Simulation summary

r2SCAN+rVV10 predicts that GdOI [P4/nmm] has an avg. Bader charge (Gd) of 2.07 e, an avg. Bader charge (O) of -1.37 e and an avg. Bader charge (I) of -0.70 e.
r2SCAN predicts that AmRa2SbO6 [R-3m] has an effective valence band density of states (300 K) of 2.2e+20 cm^-3, a VB1–VB2 splitting in the spin channel of the VBM of 0.00 eV and an absolute energy difference between the majority- and minority-spin VBMs of 2.35 eV.
r2SCAN predicts that Zr2CO [R3m] has an electronic DOS in a window of about ±0.2 eV centered on the Fermi energy of 0.136 states/eV per atom, an orientationally averaged unscreened plasma frequency of 2.062 eV, an unscreened plasma energy in the basal plane of 2.218 eV, an intraband plasma frequency ωp (E ∥ c) of 1.709 eV, a (ρλ)_avg over directions of 45.89 10⁻¹⁶ Ω m² and a ρ0λ within the basal plane of 38.99 10⁻¹⁶ Ω m².
a hybrid's calculation of manganese's light (HSE06 ΔSCF on r2SCAN+U's structure, scaled to measurement) gives Ca2Ge3O8 [C2/m] an Eem(Mn²⁺) of 2.1 eV.
r2SCAN+rVV10 gives NiPtTe2 [P3m1] a main component Vzz of the EFG tensor at Ni of -2.43 ×10²¹ V/m², an EFG asymmetry (Ni) of 0.02, a magnitude of e²qQ/h at the Ni site of 9.52 MHz and a highest NQR transition frequency for Ni of 4.76 MHz.
HSE06 predicts that Os on Ti's site in amorphous TiO2 (remark: this method missed its lab check; a learned potential made the glass) has a site-to-site standard deviation of the vertical transition level (+2 → +1) relative to the valence band maximum of 0.27 eV, a site-to-site standard deviation of the vertical transition level (+1 → +2) relative to the valence band maximum of 0.20 eV, a site-to-site standard deviation of the vertical transition level (+1 → 0) relative to the valence band maximum of 0.07 eV, a site-to-site standard deviation of the vertical transition level (0 → +1) relative to the valence band maximum of 0.20 eV, a site-to-site standard deviation of the vertical transition level (0 → -1) relative to the valence band maximum of 0.07 eV and a site-to-site standard deviation of the vertical transition level (-1 → 0) relative to the valence band maximum of 0.16 eV.
r2SCAN gives amorphous Co0.76Zr0.07P0.17 alloy (remark: a learned potential made the glass) an isochoric specific heat capacity from harmonic phonons at 500 K of 0.426 J g⁻¹ K⁻¹ and an isochoric specific heat capacity from harmonic phonons at 600 K of 0.431 J g⁻¹ K⁻¹.
r2SCAN gives Ag3Sr2Ba [P4/mmm] a CIELAB lightness L* of 70, a redness (a*) of 1, a colour coordinate b* of -13 and a C* value in CIELAB color space of 13.
r2SCAN gives Nd3SbO7 [Cmcm] an elastic constant C44 of 101 GPa, an elastic constant C55 of 81.5 GPa and an elastic constant C66 of 78.9 GPa.
r2SCAN+rVV10+SOC gives SnSeS4 [P2/m] (remark: doubtful) a hole eff. mass (directional harmonic avg.) of 0.638 m_e.
r2SCAN+rVV10 predicts that TiU2Rb2Se6 [C2/m] has a transport spin polarization Pt of 100 %.
TASK gives ordered NbW0.5Mo0.5 [P4/mmm] an electronic DOS in a window of about ±0.2 eV centered on the Fermi energy of 0.556 states/eV per atom and an avg. Fermi velocity vF of 7.921 10⁵ m/s.
TASK gives CdCu2GeS2Te2 [Fmm2] a calculated Eg (direct) of 0.653 eV.
r2SCAN gives HfMnAu4 [C2/m] a bulk modulus K of 146 GPa.
r2SCAN+rVV10 gives CaCr2Se4 [Fd-3m] a maximum local magnetic moment of 3.01 Bohr magnetons, a net magnetization of 0.42 T and an energetic preference for ferromagnetism over the lowest-lying alternative ordering of 22 meV per magnetic atom.
r2SCAN gives Ti2Mn2RuIrSi2 [P-4m2] a closest Mn–Si contact distance of 2.53 Å, a closest Ti–Mn contact distance of 2.53 Å, a closest Ti–Ru contact distance of 2.53 Å and a closest Ir–Si contact distance of 2.56 Å.
r2SCAN shifted to the HSE06 gap predicts that CeNaKF6 [P-3] has a direct absorption onset at α = 1 μm⁻¹ of 4.65 eV, a calculated absorption onset energy minus bandgap of 0.08 eV, a direct absorption onset at α = 10 μm⁻¹ of 4.75 eV, a direct absorption coefficient at 589 nm of 0.00 per μm and an ideal PCE at 0.5 μm absorber thickness (direct transitions only) of 0.0 %.
r2SCAN+rVV10 predicts that a-C-N-H-Si (25 at.% N, 23 at.% H and 23 at.% Si, balance C, 2.001 g/cm3) (remark: a learned potential made the glass; this method failed its lab check; its conductivities tend to be low) has an Allen–Feldman thermal conductivity κAF at T = 100 K of 0.325 W/m·K, an Allen–Feldman thermal conductivity κAF at T = 150 K of 0.491 W/m·K, an Allen–Feldman thermal conductivity κAF at T = 200 K of 0.615 W/m·K, an Allen–Feldman thermal conductivity κAF at T = 250 K of 0.704 W/m·K, an Allen–Feldman thermal conductivity κAF at T = 400 K of 0.853 W/m·K and an Allen–Feldman thermal conductivity κAF at T = 500 K of 0.901 W/m·K.
r2SCAN+rVV10 predicts that Ge3C [P63mc] has an electronic DOS in a window of about ±0.2 eV centered on the Fermi energy of 0.132 states/eV per atom.
r2SCAN predicts that the Os5Ta4Li(100) surface [C2/m] has a specific surface energy of 2.81 J m⁻².
r2SCAN gives Ta2B (ditantalum boride) [I4/mcm] a shear elastic modulus of 194 GPa and an elastic modulus (E) of 466 GPa.
HSE06 gives BiSr2F [Cmce] a calculated smallest direct band-gap energy Eg,dir of 1.12 eV, a calculated band-gap energy (incl. SOC) of 0.54 eV and a calculated smallest same-k valence-to-conduction gap with SOC of 0.84 eV.
r2SCAN+rVV10 predicts that chalcopyrite lithium indium ditelluride has a bulk modulus K of 28 GPa.
r2SCAN+rVV10 predicts that Sr3B2Se6 [C2/c] has a B 2p PDOS per atom integrated over occupied states of 2.3, a Se 4p PDOS per atom integrated over occupied states of 4.8 and a band center ε_4p − E_VBM of occupied Se states of -2.28 eV.